At the r²SCAN+rVV10 level, Cd2Sb3I (space group C2/c) (remark: without LO-TO splitting) shows a highest zone-center phonon of 188 cm⁻¹.
At the DFT-PBEsol level, CaO (-1.5% uniaxial strain along [001]) (remark: without LO-TO splitting) shows a highest zone-center phonon of 313 cm⁻¹. In the lab, unstrained CaO (Fm-3m) shows a highest zone-centre phonon of 295 cm⁻¹ (infrared dielectric response).
At the DFT-r2SCAN level, BaO6SrTi2 (space group Cm, no. 8) (remark: without LO-TO splitting) shows a highest zone-center phonon of 750 cm⁻¹.
According to DFT-PBEsol, C3Ti2Zr (space group I4/mmm, no. 139) (remark: without LO-TO splitting) has a highest zone-center phonon of 669 cm⁻¹.
According to PET-OMAD-S (machine-learned potential), epsilon-TiH2 (space group I4/mmm) (remark: without LO-TO splitting) has a highest zone-center phonon of 1338 cm⁻¹.
According to DFT-r2SCAN, NaSi3BO8 (space group P-1) (remark: without LO-TO splitting) has a highest zone-center phonon of 1176 cm⁻¹.
At the GFN1-xTB (tight binding) level, Mo2Se8TaW (space group Cm, no. 8) (remark: without LO-TO splitting) shows a highest zone-center phonon of 298 cm⁻¹.
According to WC, CaCN2 (space group R-3m) (remark: without LO-TO splitting) has a highest zone-center phonon of 2059 cm⁻¹. Experimentally, it has a highest zone-centre phonon of 2031 cm⁻¹ (powder, IR absorption).
At the DFT-PBEsol level, B2TiV (space group P4/mmm, no. 123) (remark: without LO-TO splitting) shows a highest zone-center phonon of 691 cm⁻¹.
According to DFT-r2SCAN, HfRuPdSi2 (space group I-4m2) (remark: without LO-TO splitting) has a highest zone-center phonon of 555 cm⁻¹.
According to PET-OMAD-S (machine-learned potential), AlAsBSb (space group R3m, no. 160) (remark: without LO-TO splitting) has a highest zone-center phonon of 594 cm⁻¹.
At the AM05 level, hcp Y (+1% biaxial strain in the (0001) plane) (remark: without LO-TO splitting) shows a highest zone-center phonon of 159 cm⁻¹.
At the DFT-PBEsol level, CuAl (space group P213) (remark: without LO-TO splitting) shows a highest zone-center phonon of 339 cm⁻¹.
According to r²SCAN+rVV10, Br5Cl3TaTl (space group P1, no. 1) (remark: without LO-TO splitting) has a highest zone-center phonon of 361 cm⁻¹.